formula  space group  system  theory  remark  result  experiment
R-3m RbErS<sub>2</sub>(0001)/Pa-3 MgTe<sub>2</sub>(110) heterojunction  -  -  r2SCAN+rVV10 with HSE06 band edges  4f levels left out  valence-band edge of RbErS<sub>2</sub> above that of MgTe<sub>2</sub> 0.07 eV; conduction-band edge of RbErS<sub>2</sub> above that of MgTe<sub>2</sub> 1.49 eV  -
Bi2Te3-type diindium tritelluride  R-3m  +4.5% uniaxial strain along [11-20], other dimensions held  rVV10  -  density of states within about 0.2 eV of the Fermi energy 0.349 states/eV per atom; total energy per atom referenced to zero strain 12.04 meV atom⁻¹; uniaxial stress σ (positive in tension) 2.513 GPa  -
LiRaBS<sub>3</sub>  P2<sub>1</sub>/c  -  r²SCAN  -  formation energy relative to the convex hull 0.0 meV atom⁻¹; crystal binding energy relative to isolated atoms 4.48 eV per atom; density 4.14 g/cc; formation energy E<sub>f</sub> calculated with spin–orbit coupling (SOC) -1.467 eV per atom  -
TiSnPtS<sub>6</sub>  R3  at 8 GPa  HSE06+D3(BJ)  -  computed direct band gap 0.884 eV  -
La<sub>5</sub>ScZn<sub>4</sub>  -  (110)-oriented film, about 8 Å thick, with Cu for the outermost Zn  HSE  -  workfunction 2.72 eV  -
Fm-3m Ir(110) on Pm-3m TiTc(110)  -  -  r2SCAN+rVV10  -  work of interfacial separation 5.63 J m-2; shortest distance across the interface 2.48 Å; contact potential difference Φ(Ir) − Φ(TiTc) 0.539 eV  -
BaZrN2  P4/nmm  -  HSE  -  computed E<sub>g</sub> (direct) 2.07 eV; computed band gap in the presence of spin-orbit coupling 2.01 eV  smallest direct gap 1.99 eV (298 K, diffuse reflectance), band gap 1.97 eV (polycrystal, optical absorption edge)
Sc2ZnSi2  P4/mbm  -  r²SCAN  -  CIELAB lightness L* 74; a* (CIELAB colour) 1; b* -4; chroma C* 4  -
Hg<sub>2</sub>ZnO<sub>3</sub>  Cmc2<sub>1</sub>  (100)-oriented surface, 15.8 Å film  EV93  -  surface ionization potential (IP) 4.45 eV  -
pyroxene CaZnGe<sub>2</sub>O<sub>6</sub>  -  N<sub>O</sub> center, site 8f at 0.14 0.03 0.02  r2SCAN with HSE06 band edges  -  (+3/+2) thermodynamic transition level below the conduction band edge 4.15 eV; acceptor ionization energy (0/-1) 1.77 eV; (0/-1) thermodynamic transition level below the conduction band edge 2.73 eV  -
BaSr<sub>2</sub>Mg<sub>3</sub>O<sub>6</sub>  C2  +4.5% shear strain between [100] and [010]  EV93  -  computed band gap 3.80 eV  -
HoAgSn  P6<sub>3</sub>mc  -  r²SCAN  -  holmium 5d density of states at the Fermi energy per eV per holmium atom 0.23; silver 4d density of states at the Fermi energy per eV per silver atom 0.025; tin 5s density of states at the Fermi energy per eV per tin atom 0.003; tin 5p density of states at the Fermi energy per eV per tin atom 0.076  -
triclinic BeHPO₄·H₂O  P1, no. 1  -  r2SCAN+rVV10  -  formation energy per atom -1.96 eV per atom  -
ScMg2In5  I4/mmm  -  r²SCAN  -  spectral extent of optical hyperbolicity 0.00 eV; ⟨ε<sub>2</sub>^inter⟩ (800–2500 nm) 56  -
CdGaSbTe  R3m  -  optB88-vdW  -  formation energy per atom -0.26 eV per atom  -
MgGe(BO3)2  R-3  -  HSE  -  computed E<sub>g</sub> (direct) 6.75 eV; computed band gap in the presence of spin-orbit coupling 6.59 eV  -